Calculated properties

1. Pd₅Cu₂Sb (palladium copper antimonide) (space group I4/mmm, No. 139): r²SCAN formation energy relative to the convex hull 6 meV atom⁻¹, atomization energy per atom 4.12 eV atom⁻¹, density of states at the Fermi level 0.52 per eV per atom, bare linear specific-heat coefficient γb 9.84 mJ/(mol K²), mass density 11.05 g/cm3, formation energy per atom including spin-orbit coupling -0.264 eV atom⁻¹
2. Ca2Pt2Ga3Sn (space group Cm): r²SCAN formation energy relative to the convex hull 8 meV atom⁻¹, atomization energy per atom 4.25 eV atom⁻¹, density of states at the Fermi level 0.33 per eV per atom, bare linear specific-heat coefficient γb 6.16 mJ/(mol K²), mass density 8.31 g/cm3, formation energy per atom including spin-orbit coupling -0.828 eV atom⁻¹
3. Y2Zn2Al (space group P4/mbm): r²SCAN formation energy relative to the convex hull 31 meV atom⁻¹, atomization energy per atom 3.39 eV atom⁻¹, density of states at the Fermi level 0.90 per eV per atom, bare linear specific-heat coefficient γb 10.55 mJ/(mol K²), mass density 5.16 g/cm3
4. Er5Co4Si14 (space group P21/c): r²SCAN formation energy relative to the convex hull 0.0 meV atom⁻¹, density of states at the Fermi level 0.29 per eV per atom, bare linear specific-heat coefficient γb 15.6 mJ/(mol K²), mass density 6.70 g/cm3, net moment of the non-4f electrons 1.34 μB per formula unit
5. Sc-Pd-Ag-Ga compound ScPdAgGa (space group F4̄3m, No. 216): r²SCAN formation energy relative to the convex hull 100 meV atom⁻¹, atomization energy per atom 4.03 eV atom⁻¹, density of states at the Fermi level 0.48 per eV per atom, bare linear specific-heat coefficient γb 4.52 mJ/(mol K²), mass density 8.18 g/cm3
6. MnPtCu14 (space group Amm2): r²SCAN formation energy relative to the convex hull 48 meV atom⁻¹, atomization energy per atom 4.01 eV atom⁻¹, density of states at the Fermi level 0.29 per eV per atom, bare linear specific-heat coefficient γb 10.7 mJ/(mol K²), mass density 9.89 g/cm3, formation energy per atom including spin-orbit coupling -0.045 eV atom⁻¹
7. Sc-In-Sn compound Sc₄In₃Sn (space group Pmm2, No. 25): r²SCAN formation energy relative to the convex hull 96 meV atom⁻¹, atomization energy per atom 3.82 eV atom⁻¹, density of states at the Fermi level 0.85 per eV per atom, bare linear specific-heat coefficient γb 16.08 mJ/(mol K²), mass density 5.53 g/cm3, formation energy per atom including spin-orbit coupling -0.508 eV atom⁻¹
8. Sc-Zn compound Sc₃Zn (space group Immm, No. 71): r²SCAN formation energy relative to the convex hull 46 meV atom⁻¹, atomization energy per atom 3.56 eV atom⁻¹, density of states at the Fermi level 0.76 per eV per atom, bare linear specific-heat coefficient γb 7.16 mJ/(mol K²), mass density 3.86 g/cm3
9. Nb₃AlB₄ (niobium aluminum boride) (space group Pmmm, No. 47): r²SCAN formation energy relative to the convex hull 70 meV atom⁻¹, atomization energy per atom 6.65 eV atom⁻¹, density of states at the Fermi level 0.51 per eV per atom, bare linear specific-heat coefficient γb 9.52 mJ/(mol K²), mass density 6.59 g/cm3
10. Y-Mg-Sn compound YMg₃Sn₆ (space group P2₁/m, No. 11): r²SCAN formation energy relative to the convex hull 143 meV atom⁻¹, atomization energy per atom 3.05 eV atom⁻¹, density of states at the Fermi level 0.36 per eV per atom, bare linear specific-heat coefficient γb 8.5 mJ/(mol K²), mass density 5.71 g/cm3, formation energy per atom including spin-orbit coupling -0.166 eV atom⁻¹
11. Nb-Ni-Bi compound Nb₄NiBi₂ (space group I4/mcm, No. 140): r²SCAN formation energy relative to the convex hull 28 meV atom⁻¹, atomization energy per atom 5.07 eV atom⁻¹, density of states at the Fermi level 0.88 per eV per atom, bare linear specific-heat coefficient γb 14.56 mJ/(mol K²), mass density 10.12 g/cm3, formation energy per atom including spin-orbit coupling -0.058 eV atom⁻¹
12. Sc-Au-Zn compound Sc₅AuZn₄ (space group P4/mmm, No. 123): r²SCAN formation energy relative to the convex hull 3 meV atom⁻¹, atomization energy per atom 3.45 eV atom⁻¹, density of states at the Fermi level 0.71 per eV per atom, bare linear specific-heat coefficient γb 16.7 mJ/(mol K²), mass density 6.09 g/cm3, formation energy per atom including spin-orbit coupling -0.510 eV atom⁻¹
13. Sr-Ag-Zn compound SrAg₁₀Zn₂ (space group Fmmm, No. 69): r²SCAN formation energy relative to the convex hull 11 meV atom⁻¹, atomization energy per atom 2.67 eV atom⁻¹, density of states at the Fermi level 0.28 per eV per atom, bare linear specific-heat coefficient γb 8.7 mJ/(mol K²), mass density 8.90 g/cm3
14. Ca-Pd-In compound Ca₃Pd₂In₃ (space group P6̄2m, No. 189): r²SCAN formation energy relative to the convex hull 83 meV atom⁻¹, atomization energy per atom 3.35 eV atom⁻¹, density of states at the Fermi level 0.48 per eV per atom, bare linear specific-heat coefficient γb 9.04 mJ/(mol K²), mass density 5.76 g/cm3
15. Sr₂Pt₄SnSi₃ (strontium platinum tin silicide) (space group P4̄m2, No. 115): r²SCAN formation energy relative to the convex hull 59 meV atom⁻¹, atomization energy per atom 5.27 eV atom⁻¹, density of states at the Fermi level 0.39 per eV per atom, bare linear specific-heat coefficient γb 9.2 mJ/(mol K²), mass density 9.90 g/cm3, formation energy per atom including spin-orbit coupling -0.889 eV atom⁻¹
16. LiTlPaS4 (space group P21/m): r²SCAN formation energy relative to the convex hull 67 meV atom⁻¹, atomization energy per atom 4.41 eV atom⁻¹, density of states at the Fermi level 0.09 per eV per atom, bare linear specific-heat coefficient γb 1.54 mJ/(mol K²), mass density 5.90 g/cm3, formation energy per atom including spin-orbit coupling -1.279 eV atom⁻¹
17. TaMn5Al4 (space group P4/mmm): r²SCAN formation energy relative to the convex hull 44 meV atom⁻¹, atomization energy per atom 4.09 eV atom⁻¹, density of states at the Fermi level 0.39 per eV per atom, bare linear specific-heat coefficient γb 9.2 mJ/(mol K²), mass density 6.47 g/cm3, formation energy per atom including spin-orbit coupling -0.247 eV atom⁻¹
18. terbium tritelluride (TbTe3) (space group Cmcm, No. 63): r2SCAN+rVV10 (remark: 4f levels left out) formation energy relative to the convex hull 0.0 meV atom⁻¹, density of states at the Fermi level 0.20 per eV per atom, bare linear specific-heat coefficient γb 1.92 mJ/(mol K²), mass density 7.51 g/cm3, formation energy per atom including spin-orbit coupling -1.091 eV atom⁻¹ [experiment: formation enthalpy -386.7 kJ/mol (powder, 298 K, EMF of concentration cells)]
19. La-Ir-Cu compound La₃Ir₂Cu₄ (space group C2/m, No. 12): r²SCAN formation energy relative to the convex hull 44 meV atom⁻¹, atomization energy per atom 5.02 eV atom⁻¹, density of states at the Fermi level 0.47 per eV per atom, bare linear specific-heat coefficient γb 9.99 mJ/(mol K²), mass density 9.32 g/cm3, formation energy per atom including spin-orbit coupling -0.385 eV atom⁻¹
20. Fe-Ni-Cu compound FeNi₃Cu (space group P2₁/m, No. 11): r²SCAN formation energy relative to the convex hull 96 meV atom⁻¹, atomization energy per atom 4.51 eV atom⁻¹, density of states at the Fermi level 0.96 per eV per atom, bare linear specific-heat coefficient γb 11.35 mJ/(mol K²), mass density 8.97 g/cm3
21. MnAgAu (space group I4mm): r²SCAN formation energy relative to the convex hull 64 meV atom⁻¹, atomization energy per atom 3.34 eV atom⁻¹, density of states at the Fermi level 0.34 per eV per atom, bare linear specific-heat coefficient γb 2.37 mJ/(mol K²), mass density 11.91 g/cm3, formation energy per atom including spin-orbit coupling -0.174 eV atom⁻¹
22. La-Ag-Al compound La₄AgAl (space group P2₁/m, No. 11): r²SCAN formation energy relative to the convex hull 35 meV atom⁻¹, atomization energy per atom 3.92 eV atom⁻¹, density of states at the Fermi level 1.13 per eV per atom, bare linear specific-heat coefficient γb 15.90 mJ/(mol K²), mass density 6.23 g/cm3
23. Nb₂PdSe₂S₄ (space group C2/m, No. 12): r2SCAN+rVV10 formation energy relative to the convex hull 15 meV atom⁻¹, atomization energy per atom 4.88 eV atom⁻¹, density of states at the Fermi level 0.16 per eV per atom, bare linear specific-heat coefficient γb 3.33 mJ/(mol K²), mass density 5.26 g/cm3
24. La₆Si₁₁ (lanthanum silicide) (space group P2₁/c, No. 14): r²SCAN formation energy relative to the convex hull 0.0 meV atom⁻¹, atomization energy per atom 5.14 eV atom⁻¹, density of states at the Fermi level 0.38 per eV per atom, bare linear specific-heat coefficient γb 15.1 mJ/(mol K²), mass density 4.92 g/cm3